| compound | space group | system | functional | atomic volume [Å³ per atom] | lab value |
|---|---|---|---|---|---|
| Y8IrPd2 | C2/m | - | r2SCAN meta-GGA | 26.2 | - |
| Mg$_{4}$MnTa$_{3}$N$_{8}$ | R$\bar{3}$m, No. 166 | - | r2SCAN meta-GGA | 10.4 | - |
| GaNbF$_{6}$ | R$\bar{3}$, No. 148 | - | r2SCAN meta-GGA | 17.6 | - |
| BaRhF$_{6}$ | R$\bar{3}$m, No. 166 | - | r2SCAN meta-GGA | 14.5 | - |
| Hg$_{4}$SiSe$_{6}$ | C222, No. 21 | - | r2SCAN+rVV10 | 27.9 | Hg4SiSe6 (Cc): volume = 25.87 Å³/atom (diffraction) |
| Li4MnCr3(PO4)4 | Pm | - | r2SCAN+U | 10.7 | - |
| SrPdSi | P213 | - | r2SCAN meta-GGA | 23.2 | - |
| PdPt$_{4}$ | C2/m, No. 12 | - | DFT (PBEsol) | 14.9 | - |
| AlSb | P4$_{2}$/mnm, No. 136 | -0.5% uniaxial strain parallel to [110] | r2SCAN meta-GGA | 31.0 | unstrained AlSb (F-43m): volume = 28.86 Å³/atom (diffraction) |
| ZnZr$_{4}$N$_{5}$ | Pmm2, No. 25 | - | r2SCAN-L | 14.0 | - |
| PrNiSi$_{2}$ | Cmcm, No. 63 | - | DFT (PBEsol) | 17.0 | - |
| YScSe | P4/nmm, No. 129 | -1.6% equibiaxial strain in (001) | DFT (PBEsol) | 20.6 | - |